DFT results

According to r2SCAN, Zn$_3$GeTe$_2$F$_6$ (No. 5) has an elastic tensor component C$_{11}$ of 66.4 GPa, an elastic tensor component C$_{12}$ of 31.3 GPa, an elastic tensor component C$_{13}$ of 29.0 GPa, an elastic tensor component C$_{22}$ of 74.8 GPa, an elastic tensor component C$_{23}$ of 37.4 GPa and an elastic tensor component C$_{33}$ of 84.6 GPa.
According to HSE06, SnAs$_4$Se$_7$ (No. 164) (cell parameters taken from SnSb$_4$Se$_7$) (remark: doubtful) has a calculated minimum vertical band gap of 0.709 eV.
According to r²SCAN+U, CoSc2SnO6 (R3) has a net magnetic moment μ of 0.00 μB per atom.
At the r2SCAN level, AgTaO$_3$ (No. 167) shows a r2SCAN band gap without spin-orbit coupling of 2.31 eV.
Experimentally, SrPt4Ge12 (Im-3) has an electron–phonon coupling constant of 0.71 (polycrystal, by McMillan's formula, McMillan formula from Tc and calorimetric Debye temperature) and a superconducting temperature of 5.1 K (filled skutterudite). At the r2SCAN level, SrPt4Ge12 (Im-3) shows an Eliashberg coupling constant λ of 1.04, a relative contribution of the three lowest phonon branches to λ of 23 %, a SC transition temperature (Tc) of 8.0 K, a superconducting critical temperature T$_c$ (anisotropic calculation) of 8.2 K, a T$_c$^McMillan of 8.2 K and a T$_c$^AD of 8.7 K.
According to r²SCAN+rVV10, InSnTe3 (P-31m) has a Pugh ratio (K/G) of 2.24, a longitudinal sound velocity of 2.60 km s⁻¹, a v$_t$ of 1.38 km s⁻¹, an average speed of sound of 1.54 km s⁻¹, a characteristic Debye temperature Θ of 141 K and a minimum lattice thermal conductivity κ$_{min}$ of 0.28 W/m·K.
According to r2SCAN, the (01-2) facet of MnFe$_4$Ga (No. 2) has an electron work function of 3.96 eV.
According to HSE06, Rb$_2$Ce$_2$Fe$_4$O$_9$ (No. 65) has a calculated electronic band gap of 1.32 eV.
At the r2SCAN level, Ir$_3$Te$_2$Se$_6$ (No. 148) shows an elastic shear modulus of 56.9 GPa, a modulus of elasticity of 140 GPa, a lateral contraction ratio ν of 0.23, a ρ of 9.11 g/cc, a bulk modulus of 85.2 GPa and a universal anisotropy index A^U of 0.32.
At the r2SCAN level, Sr3Ge5 (P-62m) shows a V$_{zz}$(Sr) of 2.23 ×10²¹ V/m², an asymmetry parameter η of the Sr EFG tensor of 0.91, a size of the Sr NMR quadrupolar coupling C$_Q$ of 16.5 MHz and a highest-frequency Sr NQR line of 2.55 MHz.
At the r2SCAN level, La3Ga5NbO14 (C2) shows an energy above hull (E$_{hull}$) of 44 meV per atom, an E$_{coh}$ of 5.89 eV per atom and a ρ of 5.88 g/cc.
At the r2SCAN level, Ba2SrSi6O12N2 (P-3) shows an electron–LO-phonon coupling constant α$_e$ of 3.07, a polaron binding energy for electrons of 154 meV, a m*$_{pol}$ (electron) of 0.94 m_0, a Fröhlich electron-phonon coupling parameter for holes of 6.90 and an effective LO phonon energy ħω_LO of 48 meV.